Calculated properties

PBEsol predicts that Cd₆S₉Se₂TeZn₆ (P31m, no. 157) has a ΔHf of -0.6 eV per atom. HSE06 predicts that Fe₅Ga (C2/m, no. 12) has a ΔHf of -0.1 eV per atom. r2SCAN gives FeNiPt (P3₁12, no. 151) a ΔHf of -0.2 eV per atom. r2SCAN predicts that AsSc₅Se₅ (C2/m, no. 12) has a ΔHf of -1.9 eV per atom. LDA predicts that Al₉NbTi₂ (Fmmm, no. 69) (remark: doubtful: it includes the strain energy of another functional's geometry) has a ΔHf of -0.4 eV per atom. r2SCAN predicts that InIrZn (Pnma, no. 62) has a ΔHf of -0.2 eV per atom. r2SCAN predicts that Cd₂Hg₂SeTe₃ (Fmm2, no. 42) has a ΔHf of -0.4 eV per atom. r2SCAN gives GeMn₃V₂ (Cmmm, no. 65) a ΔHf of -0.3 eV per atom. r2SCAN+rVV10 predicts that Sc3Pd2Ga (P4/mmm) (remark: doubtful: it includes the strain energy of another functional's geometry) has a ΔHf of -0.8 eV per atom. r2SCAN+rVV10 gives I₅InK₄ (I4/mmm, no. 139) a ΔHf of -1.4 eV per atom. PBEsol predicts that HfN₄TiZr₂ (Pmm2, no. 25) has a ΔHf of -1.9 eV per atom. LDA gives Ge₂O₇ScY (C2, no. 5) (remark: doubtful: it includes the strain energy of another functional's geometry) a ΔHf of -2.9 eV per atom. PBEsol predicts that Y2PdZnAl4 (Amm2) has a ΔHf of -0.6 eV per atom. MACE-MPA-0 (machine-learned potential) gives Hf4AgAu3Cu16 (P-43m) a ΔHf of -0.2 eV per atom. r2SCAN gives orthorhombic O₃PbZr a ΔHf of -2.7 eV per atom. SevenNet-0 (machine-learned potential) gives B1 MgTe a ΔHf of -0.8 eV per atom. Experimentally, MgTe (P63mc) has a formation enthalpy of -208 kJ/mol (powder, tabulated experimental enthalpy). r2SCAN gives O₇Sc₂Sn₂ (Fd3̄m, no. 227) a ΔHf of -2.7 eV per atom. LDA gives D019 InSc₃ a ΔHf of -0.3 eV per atom. LDA gives AsCdNSi (I2₁2₁2₁, no. 24) (remark: doubtful: it includes the strain energy of another functional's geometry) a ΔHf of -0.4 eV per atom. HSE06 predicts that LiAg15Ga16Se24S8 (P1) has a ΔHf of -0.6 eV per atom. r2SCAN gives Co₂NiTa (P4/mmm, no. 123) a ΔHf of -0.2 eV per atom. PET-MAD-S 1.6 (machine-learned potential) predicts that AsBiGa₂ (P4̄m2, no. 115) has a ΔHf of -0.2 eV per atom. r2SCAN gives Sc7C5 (C2/m) a ΔHf of -0.6 eV per atom. HSE06 gives As₄B₅In₂P₃ (R3m, no. 160) (remark: doubtful: it includes the strain energy of another functional's geometry) a ΔHf of 0.0 eV per atom.